Calculated properties

As measured, LiO2 (Fm-3m) has a volume of 8.59 Å³/atom (diffraction). Calculations on LiO₂ [C2/m, No. 12] with optB86b-vdW yield a mean atomic volume of 11.1 A^3/atom.
With HSE06, we obtain for Hg₂HfF₆ [C2/m, No. 12] a theoretical minimum direct energy gap of 4.15 eV, a ρ_calc of 6.79 g/cm^3 and a formation energy with respect to competing phases of -19 meV per atom.
Calculations on Na2PbPoSe4 [Cmmm] with r2SCAN+rVV10 yield a mean atomic volume of 25.9 A^3/atom.
Calculations on Ra₂AcBiO₆ [R3̄, No. 148] with PBEsol yield a ρ_calc of 9.12 g/cm^3.
Calculations on Heusler LuPd2In [Fm-3m] with PBEsol yield a C44 of 59.05 GPa, a Poisson's ratio νH in the Hill approximation of 0.357, an aggregate compressional wave velocity VP of 3.967 km/s, a shear sound speed (polycrystalline) of 1.870 km/s and a Debye temperature from elastic constants of 238.6 K.
Experimentally, Mg2P2Se6 (R-3) has a volume of 23.91 Å³/atom (diffraction). Calculations on Mg2P2Se6 [P-31m] with r2SCAN+rVV10 yield a mean atomic volume of 24.1 A^3/atom.
Calculations on YOBr [R3̄m, No. 166] with HSE06 yield a theoretical minimum direct energy gap of 5.39 eV.
Calculations on CaCdGe₂O₆ [R3, No. 146] with HSE06 yield a theoretical minimum direct energy gap of 4.28 eV.
With PBEsol, we obtain for YCoAl₅ [P4/mmm, No. 123] a bulk resistivity at room temperature of 9.8 μΩ cm.
Calculations on LiAuF₄ [C2/c, No. 15] with G₀W₀@r2SCAN (with r2SCAN's spin-orbit coupling added) yield a theoretical spin-orbit-corrected G0W0 minimum direct gap of 6.29 eV and a theoretical ΔEg (direct minus fundamental, SOC-corrected G0W0) of 0.01 eV.
Calculations on Fe₃Co₂Pt [P2/m, No. 10] (+1.5% (001) biaxial strain) with PBE yield a mean atomic volume of 12.6 A^3/atom.
Calculations on AlB2N3 [I-4m2] with PBEsol yield a unit cell dimension a of 2.707 Å, a c-axis lattice parameter of 11.92 Å, a ρ_calc of 3.446 g/cm^3 and an average nearest-neighbor distance of 1.645 Å.
Calculations on ZnSe (+1% strain applied along the [001] axis) with Stillinger-Weber (force field) yield an E_strain of 0.428 meV per atom and a uniaxial stress (tension positive) of 0.606 GPa.
Calculations on PtGe₂ [Fm3̄m, No. 225] with PBEsol with the coupling to phonons yield a linear specific heat coefficient of 4.91 mJ/(mol K²).
Calculations on ZrNi2Sn [Fm-3m] with PET-OMAD-S (machine-learned potential) yield a shear modulus (VRH average) of 47.57 GPa, a Young's modulus (Voigt–Reuss–Hill average) of 128.9 GPa, a C11 of 186.1 GPa, a C12 of 129.2 GPa, a C44 of 67.21 GPa and a Poisson's ratio νH in the Hill approximation of 0.355.
Calculations on KReP2 [P63/mmc] with r2SCAN+rVV10 yield a ρ_calc of 6.32 g/cm^3, a formation energy with respect to competing phases of 68 meV per atom and a cohesive energy Ec of 4.42 eV/atom.